DFT results

When Sb$_2$O$_5$-doped SnO$_2$ glass (2 mol% Sb$_2$O$_5$) is calculated with r2SCAN+rVV10 (remark: a learned potential made the glass; this method failed its lab check; its conductivities tend to be low), the thermal conductivity (Allen-Feldman, 300 K) is 0.824 W/(m·K) and the thermal diffusivity at room temperature is 0.334 mm²/s.
We ran SCAN on calcium copper oxide (Ca$_2$CuO$_3$) (#71) and found that its compressional wave velocity v$_p$ is 7.20 km s⁻¹, its transverse sound velocity v$_t$ is 4.09 km s⁻¹ and its θ$_{Debye}$ is 574 K. When Ca2CuO3 (Immm) is measured, the Debye temperature is 513 K (polycrystal, calorimetric, heat capacity fit).
We ran r2SCAN+SOC on La3Co7B2 (C2/m) and found that its spin magnetisation is 0.24 T.
We ran r2SCAN+rVV10 shifted to the HSE06 gap on C18H20N4O6 (P-1) and found that its direct optical absorption onset E$_{onset}$ at 1 μm⁻¹ is 4.52 eV, its calculated absorption onset energy minus bandgap is 1.15 eV, its direct optical absorption onset E$_{onset}$ at 10 μm⁻¹ is 4.63 eV, its optical absorption coefficient for vertical transitions at a wavelength of 589 nm is 0.00 per μm and its theoretical maximum power conversion efficiency of a 0.5 μm thick solar cell from direct absorption is 0.5 %.
We ran r2SCAN+rVV10 on tin phosphide (Sn$_3$P$_4$) (#166) and found that its formation enthalpy is 0.03 eV atom⁻¹.
When a neutral Ba vacancy (next to 2 Ge, 3 I and 1 Te) in Ba4GeTeI2 (P2/m) (32-atom cell) is calculated with HSE, the calculated largest energy gap near the Fermi level is 0.555 eV, the calculated energy gap between occupied and unoccupied states is 0.555 eV, the total spin magnetic moment of the cell is 2 μB and the maximum local spin moment is 0.469 μB.
When LaYCo (Cm) is calculated with r²SCAN, the maximum integrated spin magnetization within an atomic sphere is 1.23 μB.
We ran r2SCAN+rVV10 on Ru$_2$B$_3$ (10$\bar{1}$1) [P6$_3$/mmc] grown on SrSe (100) [Fm$\bar{3}$m] and found that its minimum distance across the interface d$_{min}$ is 2.45 Å and its interface dipole is 1.51 eV.
When Mg$_4$Ge$_3$Se$_5$Te$_2$ (#160) (-3% (0001) biaxial strain) is calculated with SCAN0, the calculated band gap is 1.37 eV.
When Ti$_2$Pd$_9$In intermetallic (#123) is calculated with r²SCAN, the Bader partial charge averaged over Ti sites is 1.59 e, the Bader partial charge averaged over Pd sites is -0.44 e and the Bader partial charge averaged over In sites is 0.82 e.
We ran r2SCAN+rVV10 with HSE06 band edges on I4/mmm CaO2(001) on P2/c LuTaO4(11-1) and found that its valence-band edge of the film above that of the substrate is 0.34 eV.
When yttrium iron silicide (YFeSi) (#62) is calculated with r²SCAN, the Bader partial charge averaged over Y sites is 1.59 e, the Bader partial charge averaged over Fe sites is -0.26 e and the Bader partial charge averaged over Si sites is -1.33 e.
We ran r²SCAN on Pd$_7$Cu$_2$ intermetallic (#12) and found that its net magnetization is 0.091 T and its spin polarization of the density of states at the Fermi level is -19 %.
When CaZnCdWO$_6$ (#146) is calculated with HSE06+BSE, the binding energy E$_{bind}$ of the lowest momentum-direct exciton is 0.997 eV, the photon energy of the first optically allowed exciton resonance is 3.538 eV, the onset of the high-absorption region (α ≥ 10/μm) is 3.870 eV, the R(589 nm) is 14.38 % and the RI at 589 nm is 2.221.
When Sc3CSb (Cmcm) is calculated with r²SCAN, the 3d orbital population per Sc atom (occupied states) is 1.8, the mean energy of the filled scandium 3d states measured from the Fermi level is -1.95 eV, the 2p orbital population per C atom (occupied states) is 3.5, the mean energy of the filled carbon 2p states measured from the Fermi level is -2.44 eV, the 5s orbital population per Sb atom (occupied states) is 1.6 and the mean energy of the filled antimony 5s states measured from the Fermi level is -9.96 eV.
We ran HSE06 with r2SCAN's spin-orbit shift on monolayer ZrNBr stacked on monolayer In2Se3-oct and found that its calculated band gap of the bottom layer is 1.504 eV and its calculated band gap of the top layer is 2.579 eV.
When titanium copper oxide (Ti$_4$CuO$_2$) (#63) is calculated with r²SCAN, the formation enthalpy is -1.66 eV atom⁻¹.
We ran r²SCAN on titanium aluminum nitride (Ti$_3$AlN) (#221) and found that its ⟨ε$_2$^inter⟩ (λ = 800–2500 nm) is 27.3, its ⟨σ$_{abs}$⟩/V over the 700–1350 nm band for a small sphere in H₂O is 6.2 μm² per μm³ and its ⟨σ$_{abs}$⟩/V over the 400–700 nm band for a small sphere in H₂O is 11.6 μm² per μm³.
When holes in BaCaTa2O7 (Immm) is calculated with HSE06+SOC, the S (300 K, doping 1e+18 cm⁻³) is 654 μV/K, the S (300 K, doping 1e+19 cm⁻³) is 456 μV/K, the S (300 K, doping 1e+20 cm⁻³) is 256 μV/K and the S (300 K, doping 1e+21 cm⁻³) is 47 μV/K.
We ran r²SCAN on the (111) Mg$_3$PtO$_2$(BO$_3$)$_2$ surface (#12) (O-terminated, with half a plane of Mg$_2$B$_2$, 2 O, O and MgPt beneath) and found that its specific surface energy is 1.40 J m-2.
We ran r2SCAN+rVV10 with HSE06 band edges on the point defect Hg$_{Na}$ in sodium mercury phosphide (Na$_4$HgP$_2$) (#166) (6c site (0, 0, 0.4), most favorable growth conditions for this defect) and found that its defect formation energy ΔH$_D$,q (q = +1, E$_F$ = E$_V$) is 0.35 eV and its defect formation energy ΔH$_D$,q (q = -1, E$_F$ = E$_V$) is 2.03 eV.
We ran GGA-PBEsol on a (100)-oriented surface of YRh$_2$Zn$_4$ intermetallic (#136) (d$_{slab}$ = 7.4 Å) (remark: doubtful) and found that its DOS near E$_F$ (about ±0.2 eV) is 0.405 states/eV per atom.
We ran r²SCAN on N substituting for Si at the type-B NiSi$_2$(111)/Si(111) interface (at a coverage of 1.95 × 10¹⁴ atoms cm⁻²) (remark: another sort of site lies lower; an idealized interface; this method failed its lab check) and found that its Schottky barrier height for electrons, φ$_{Bn}$ is 0.66 eV and its p-type Schottky barrier height is 0.12 eV.
We ran r2SCAN+rVV10 on GeC (#147) (remark: the magnetic order is undecided) and found that its site magnetic moment (max.) is 0.22 μB, its net magnetization is 0.02 T and its modulus of the electron spin polarization P(E$_F$) is 1 %.
When Hf$_3$TaRh$_2$ intermetallic (#123) is calculated with r²SCAN (remark: metallic, and in good metals electrons carry most of the heat), the κ$_e$ at room temperature (Wiedemann–Franz, PBEsol) is 28 W/(m·K), the K/μ is 3.03, the longitudinal acoustic velocity is 4.23 km s⁻¹, the transverse acoustic velocity is 2.03 km s⁻¹, the average sound velocity is 2.28 km s⁻¹, the θ$_{Debye}$ is 259 K and the minimal lattice thermal conductivity (k$_{min}$) is 0.67 W/(m·K).
When Bi2Ge2Te5 (R3m) (at 600 K) is calculated with r2SCAN+rVV10, the phononic part of the thermal conductivity is 0.72 W/(m·K), the lattice thermal conductivity κ$_{pure}$ of isotopically pure material is 0.72 W/(m·K), the lattice thermal conductivity including grain-boundary scattering (100 nm grains) is 0.65 W/(m·K), the phonon thermal diffusivity D$_{ph}$ is 0.55 mm²/s, the C$_V$ is 1.30 MJ/(m³ K) and the heat-capacity-weighted mean anharmonic linewidth relative to frequency (%) is 4.4.
When Sr$_3$MgSiN$_4$ (#52) is calculated with r²SCAN, the ε(0) is 15.4.
When YbHg$_3$ intermetallic (#194) is calculated with r²SCAN, the ⟨V$_{Bader}$⟩(Yb) is 16.9 Å3 and the ⟨V$_{Bader}$⟩(Hg) is 26.3 Å3.
We ran r2SCAN+SOC on MgSc$_2$Ir intermetallic (#123) and found that its cell volume per atom is 20.5 Å³/atom.
When HgGeBr2 (R3m) is calculated with HSE, the calculated direct band gap is 2.67 eV, the calculated band gap including spin-orbit coupling is 1.99 eV and the calculated minimum direct band gap with spin-orbit coupling is 2.63 eV.
We ran r²SCAN on Zr$_2$NbAu intermetallic (#123) and found that its Drude plasma energy ħΩ_p is 5.12 eV, its rms electron group velocity at E$_F$ is 4.63 ×10⁵ m/s, its product of resistivity and mean free path is 9.07 ×10⁻¹⁶ Ω m², its lowest Drude plasma frequency is 4.67 eV, its largest principal plasma frequency is 5.33 eV and its ρ$_{0λ}$ along the best axis is 8.32 ×10⁻¹⁶ Ω m².
When Pd$_7$Se$_4$ (110) [P2$_1$2$_1$2] grown on KNdTe$_2$ (10$\bar{1}$4) [R$\bar{3}$m] is calculated with r2SCAN+rVV10 (remark: this method failed a lab check: work of separation), the work of separation per unit area is 0.89 J m-2.